Computed values

- WSiC2 (R3m): GGA-PBEsol C13 125.7 GPa, C33 461.9 GPa, C44 80.24 GPa, Drude plasma energy ħω_p averaged over directions 3.598 eV, ab-plane unscreened plasma frequency 3.892 eV, Drude ħω_p (c-axis component) 2.923 eV
- wurtzite magnesium telluride: GGA-PBEsol computed band gap 2.39 eV [measured: band gap 3.49 eV (β, wurtzite, direct)]
- rutile-type silicon(IV) oxide, under an applied pressure of 2.5 GPa: GGA-PBEsol average volume per atom 7.8 Å^3/atom [measured: SiO2 (P42/mnm) at ambient pressure: volume 7.77 Å³/atom (diffraction)]
- triclinic Al<sub>7</sub>ScMg<sub>5</sub>Si<sub>5</sub>N<sub>18</sub> (P1, #1): r²SCAN average volume per atom 10.7 Å^3/atom
- tetragonal Al<sub>4</sub>Ag (I4/m, #87), in the CuAl<sub>4</sub> lattice: GGA-PBEsol room-temperature resistivity 4.8 μΩ·cm
- tetragonal Cu<sub>2</sub>TaTi (P4/mmm, #123), in the TiTaRu<sub>2</sub> lattice: DFT-LDA density of states within about 0.2 eV of the Fermi energy 1.159 states/eV per atom, average Fermi velocity 1.944 10⁵ m/s, spin polarization ratio near the Fermi energy -1.95 %, highest spin magnetic moment among all atomic sites 0.125 μ_B
- TiVW4 (P4/mmm): r²SCAN electrical resistivity of a square nanowire 8 nm wide at room temperature (r2SCAN) 16.9 μΩ·cm
- K2ZnF4 (I-42m): r2SCAN+U computed smallest valence-to-conduction band separation at the same k-point 5.35 eV
- 4H-CrBaO<sub>3</sub>: PBEsol+DMFT at 600 K spectral weight on magnetic ions normalised to the total at the poorer edge of the DMFT energy gap, assigned 0 if there is no gap or a broad band sets it 0.0 %, mean persistent Cr moment (DMFT) 1.7 μ_B
- tetragonal CuSr<sub>2</sub>O<sub>2</sub>I<sub>2</sub> (I4/mmm, #139), free-standing 2D crystal, 1-layer slab: PBE+D3(BJ) cleaving energy 0.32 J/m²
- LiIrGa2 (Fm-3m): GGA-PBEsol bulk modulus B<sub>0</sub> 140 GPa
- half-Heusler TaFeSb (F-43m): r2SCAN+rVV10 average volume per atom 17.1 Å^3/atom